Calculated properties

Formula  Symmetry  Theory  Result  experiment
TlPd2F5  Imma  DFT (r2SCAN)  T_N 43 K; MFA critical temperature T_c 96 K; asymptotic Curie temperature -59 K  -
cubic F6MnZr  -  r²SCAN+U  T_N 2.1 K; MFA critical temperature T_c 3.0 K; asymptotic Curie temperature -5.1 K; total magnon bandwidth W_mag 0.42 meV  -
rhombohedral silver chromium selenide (AgCrSe2)  R-3m, #166  DFT (r2SCAN)  T_N 109 K; MFA critical temperature T_c 201 K; asymptotic Curie temperature 182 K; total magnon bandwidth W_mag 55 meV; maximum magnon propagation speed 2.0 km/s  AgCrSe2 (R3m): Curie-Weiss temperature = 75 K (from the magnetic susceptibility, on a single crystal)
C9H8MnO6  P21  r²SCAN+rVV10  T_N 10 K; MFA critical temperature T_c 37 K; asymptotic Curie temperature -37 K; total magnon bandwidth W_mag 3.8 meV; maximum magnon propagation speed 2.8 km/s  -